HSE run on GaScYN3 (Imm2, No. 44), at 5 GPa finished: calculated band gap = 2.0 eV
HSE run on CsIF6 (R-3m) finished: calculated band gap = 5.2 eV
DD-RSH-CAM run on Cs2SeI4 (I4/mmm, No. 139), +1.2% biaxial strain in the (001) plane finished: calculated band gap = 3.6 eV
HSE run on Cs3Hg2Cl7 (I4/mmm) finished: calculated band gap = 1.6 eV
HSE run on Mo2YLaN6 (Pm, No. 6) finished: calculated band gap = 2.2 eV
HSE run on KAsP2O7 (P-1, No. 2) finished: calculated band gap = 6.2 eV
HISS+SOC run on SnThNa2S4 (P2/m, No. 10) finished: calculated band gap = 2.0 eV
DD-r2SCANH run on ScKTe2 (P-421m) finished: calculated band gap = 1.7 eV
HISS run on Ni3P (Cmcm, No. 63), (001) facet, 13.1 Å film finished: calculated band gap = 0.0 eV [expt.: bulk Ni3P (I-4): band gap 0 eV (a metal, no gap)]
HSE run on FeMg14CuO16 (Pmmm, No. 47) finished: calculated band gap = 0.0 eV
r²SCAN run on HfPdS2 (P2_1/m, No. 11) finished: calculated band gap = 0.9 eV
AM05 run on NpP (Fm-3m, No. 225) finished: calculated band gap = 0.0 eV
HSE run on Mo5Si3Te3Se7S6 (Pm, No. 6) finished: calculated band gap = 1.8 eV
r2SCAN+U run on Cu2SrRaO4 (P4/mmm, No. 123) finished: calculated band gap = 0.5 eV
HSE run on PbCs2Ge (I4_1cd, No. 110) finished: calculated band gap = 1.1 eV
GGA-PBEsol run on Hg4Cd2Mg2TeSe7 (I4mm, No. 107) finished: calculated band gap = 0.0 eV
HSE12s run on Tl2PdHgCl6 (C2/m) finished: calculated band gap = 3.2 eV
PBEsol+DMFT run on FeRuCaP2 (I-4m2, No. 119) finished: calculated band gap = 0.0 eV
r2SCAN+rVV10 run on Tl3NaTe2 (C2/m, No. 12) finished: calculated band gap = 0.7 eV
HSE run on CdBr2Cl3 (P1) finished: calculated band gap = 2.3 eV
r²SCAN run on FeHfP (Pnma, No. 62) finished: calculated band gap = 0.0 eV
HSE run on Cs4H4SeO16S3 (P1, No. 1) finished: calculated band gap = 6.3 eV
r2SCAN+rVV10 run on BiLaOS2 (R-3m, No. 166) finished: calculated band gap = 1.7 eV [expt.: BiLaOS2 (layered BiS2-type, P4/nmm): band gap 1.1 eV (ceramic, 300 K, ultraviolet photoemission)]
r2SCANh run on Hg2Cd2MgTe5 (I-4m2, No. 119) finished: calculated band gap = 1.1 eV
HSE run on RhCs3O3 (Cmcm, No. 63) finished: calculated band gap = 2.4 eV
HSE run on C3H18ClLaNO13P3 (Cc, No. 9) finished: calculated band gap = 7.4 eV
HSE run on Mo9Se11 (Cmcm) finished: calculated band gap = 0.0 eV
HSE run on CuYLa2S5 (Pnma, No. 62) finished: calculated band gap = 1.5 eV
HSE run on TaO5As (Pnma, No. 62) finished: calculated band gap = 4.8 eV
LDA run on Al7Ag (R-3m, No. 166), (11-20) facet, 7.2 Å film finished: calculated band gap = 0.0 eV
HSE run on SrBa2As2 (P-3m1, No. 164), -0.75% biaxial strain in the (0001) plane finished: calculated band gap = 1.0 eV
r²SCAN run on ZnNi4La2Sb3 (P-4m2, No. 115) finished: calculated band gap = 0.0 eV